Computed values

Q: What does DFT (r2SCAN) give for Sr2ZrIrO6 (Fm-3m)?
A: The magnetic moment is 0.10 μB/atom.

Task: estimate the PBEsol0 result for rhombohedral F6FeLi (R-3, rhombohedral).
Answer: magnetic moment 0.38 μB/atom

Q: What does DFT (r2SCAN) give for orthorhombic CaHf3O (Cmcm, orthorhombic)?
A: The magnetic moment is 0.00 μB/atom.

Task: estimate the PBEsol+SOC result for cubic FeNiTiZn (F-43m, cubic) (constrained to the TiFeNiAl lattice) (remark: doubtful).
Answer: magnetic moment 0.00 μB/atom

Q: What does DFT (r2SCAN) give for cubic Laves phase Fe2Sc?
A: The magnetic moment is 1.11 μB/atom.
When Fe2Sc (P63/mmc) is measured, the net moment is 0.967 μB/atom (at 4.2 K, by magnetometry).

Q: What does DFT (r2SCAN) give for CoTe (R3m)?
A: The magnetic moment is 0.00 μB/atom.

Q: What does DFT (r2SCAN) give for orthorhombic MoN4Sc2Zr (Pmmn, orthorhombic)?
A: The magnetic moment is 0.00 μB/atom.

Task: estimate the DFT (r2SCAN) result for tetragonal ScSn4Tc (I4/mcm, tetragonal).
Answer: magnetic moment 0.00 μB/atom

Task: estimate the DFT (r2SCAN) result for tetragonal Al2Co2Mn2PtRh (P-4m2, tetragonal).
Answer: magnetic moment 1.16 μB/atom

Task: estimate the hybrid DFT (HSE06) result for orthorhombic Co2Cu3Pd2 (Imm2, orthorhombic).
Answer: magnetic moment 0.71 μB/atom

Q: What does DFT (r2SCAN) give for alpha-AuTi?
A: The magnetic moment is 0.00 μB/atom.

Task: estimate the DFT (r2SCAN) result for monoclinic AlNi4Pt (C2/m, monoclinic).
Answer: magnetic moment 0.39 μB/atom

Q: What does DFT (r2SCAN) give for orthorhombic antiperovskite AsCa3N?
A: The magnetic moment is 0.00 μB/atom.

Task: estimate the DFT (r2SCAN) result for triclinic AgCuF8Hg2 (P-1, triclinic).
Answer: magnetic moment 0.00 μB/atom

Q: What does DFT (r2SCAN) give for monoclinic As3Ga3HgSe2Zn (Cc, monoclinic)?
A: The magnetic moment is 0.00 μB/atom.

Task: estimate the DFT (r2SCAN) result for orthorhombic C4Ca2Co3Fe2 (Fmmm, orthorhombic).
Answer: magnetic moment 0.07 μB/atom